Computed values

Task: estimate the SevenNet-0 (machine-learned potential) result for Sn$_4$Cu$_2$Pd (R$\bar{3}$m, rhombohedral) (remark: without LO-TO splitting).
Answer: top zone-centre optical mode 181 cm-1

Q: What does r2SCAN+U give for V$_4$FeMnO$_{12}$ (C2, monoclinic) (remark: without LO-TO splitting)?
A: The top zone-centre optical mode is 951 cm-1.

Q: What does PBEsol give for PbBe$_3$S$_4$ (P$\bar{4}$3m, cubic) (remark: without LO-TO splitting)?
A: The top zone-centre optical mode is 488 cm-1.

Task: estimate the r2SCAN result for ordered Mg$_{0.25}$Zn$_{0.75}$F$_2$ (Cm, monoclinic) (remark: without LO-TO splitting).
Answer: top zone-centre optical mode 594 cm-1

Q: What does HSE06 give for NaAgCdGeSe4 (I-4) (-0.5% uniaxial strain along [100]) (remark: without LO-TO splitting)?
A: The top zone-centre optical mode is 280 cm-1.

Task: estimate the r2SCAN result for In$_4$NSb$_3$ (P3m1, trigonal) (remark: without LO-TO splitting).
Answer: top zone-centre optical mode 501 cm-1

Q: What does HSE06 give for Zr3MoIr2 (Cmmm) (on the lattice of Ti3MoIr2) (remark: without LO-TO splitting)?
A: The top zone-centre optical mode is 311 cm-1.

Q: What does r2SCAN give for K$_2$MgMo$_2$O$_8$·2H$_2$O (P$\bar{1}$, triclinic) (remark: without LO-TO splitting)?
A: The top zone-centre optical mode is 3425 cm-1.

Task: estimate the r2SCAN result for sillenite Bi$_{12}$SiO$_{20}$ (remark: without LO-TO splitting).
Answer: top zone-centre optical mode 863 cm-1
As measured, it has a highest zone-centre phonon of 827 cm⁻¹ (single crystal, low-temperature Raman scattering).

Task: estimate the PBEsol result for Lu$_2$CaO$_4$ (Fd$\bar{3}$m, cubic) (remark: without LO-TO splitting).
Answer: top zone-centre optical mode 578 cm-1

Q: What does HSE06+D3 give for Si$_2$H$_2$Cl$_4$ (P2$_1$/c, monoclinic) (pressure: 2 GPa) (remark: without LO-TO splitting)?
A: The top zone-centre optical mode is 2320 cm-1.

Task: estimate the PBEsol result for AlNi$_6$Zr (P4/mmm, tetragonal) ((110) in-plane biaxial strain of +3%) (remark: without LO-TO splitting).
Answer: top zone-centre optical mode 314 cm-1